Computed values

Within rVV10, Sr2NiI6 [C2/m] is found to have a net moment of 0.22 μB per atom.
Within r2SCAN meta-GGA, MnO [R$\bar{3}$m] (-1.2% (0001) biaxial strain) is found to have a net moment of 0.00 μB per atom.
Heusler FeCo$_{2}$In was studied in r²SCAN+rVV10, where its net moment equals 1.38 μB per atom.
KTl3Pu2Se6 [C2/m] was studied in r²SCAN+rVV10, where its net moment equals 0.00 μB per atom.
Within r2SCAN meta-GGA, LaMn$_{4}$Ge$_{6}$ [Cm] is found to have a net moment of 0.64 μB per atom.
HfOsCoGa [F$\bar{4}$3m] (using the HfFeCoGa cell parameters) was studied in GGA-PBEsol, where its net moment equals 0.00 μB per atom.
Within r²SCAN+U, cyanochroite (K$_{2}$Cu(SO$_{4}$)$_{2}$·6H$_{2}$O) is found to have a net moment of 0.03 μB per atom.
MoO$_{2}$ [Pa$\bar{3}$] (applied [001]–[110] shear of +3.6%) was studied in r2SCAN meta-GGA, where its net moment equals 0.67 μB per atom.
Within r2SCAN meta-GGA, NbO(PO$_{4}$) [Cc] is found to have a net moment of 0.00 μB per atom.
Within r²SCAN+rVV10, orthorhombic CoP is found to have a net moment of 0.14 μB per atom.
BaEu(OH)$_{2}$Cl$_{2}$ [P3m1] was studied in r2SCAN meta-GGA, where its net moment equals 0.88 μB per atom.
InUCl$_{6}$ [R$\bar{3}$] was studied in r²SCAN+U, where its net moment equals 0.00 μB per atom.
Mn2YBa2F11 [P3_2, No. 145] was studied in r²SCAN+U, where its net moment equals 0.00 μB per atom.
Within AM05, LiLa$_{2}$FeO$_{6}$ [R$\bar{3}$] (remark: not the ground state) is found to have a net moment of 0.30 μB per atom.
Within GGA-PBEsol, zeta-Ta$_{4}$C$_{3}$ [R$\bar{3}$m] is found to have a net moment of 0.00 μB per atom.
K$_{8}$Ag$_{8}$Bi$_{7}$InCl$_{40}$ [P$\bar{1}$] was studied in HSEsol, where its net moment equals 0.00 μB per atom.
Within HLE17, ilmenite NiTiO$_{3}$ (pressurized to 8 GPa) is found to have a net moment of 0.40 μB per atom. Experimentally, NiTiO3 (R-3) at ambient pressure has a saturation moment per atom of 0.446 μB (in a saturating field, 1.5 K, pulsed-field magnetisation).
AsF$_{3}$ [R3m] was studied in r²SCAN+rVV10, where its net moment equals 0.00 μB per atom.
CoFe [Pnma] (using the CoRh cell parameters) was studied in GGA-PBEsol, where its net moment equals 2.13 μB per atom. As measured, unstrained CoFe (CuZn type, Pm-3m) has a saturation moment per atom of 2.35 μB (0 K, ordered state).
BiGa$_{2}$O$_{5}$ [Pnnm] was studied in r²SCAN+rVV10, where its net moment equals 0.00 μB per atom.
Mn$_{2}$Pt$_{3}$Al [P4mm] was studied in DFT-LDA, where its net moment equals 1.15 μB per atom.
ZrNbFe$_{3}$Ga [P$\bar{3}$m1] was studied in r2SCAN meta-GGA, where its net moment equals 0.00 μB per atom.
Within r2SCAN meta-GGA, CaBi$_{2}$O$_{5}$ [Pbca] is found to have a net moment of 0.00 μB per atom.
Within DFT-LDA, CoAg [R$\bar{3}$m] (alternating spin-up and spin-down (10$\bar{1}$1) planes) is found to have a net moment of 0.00 μB per atom.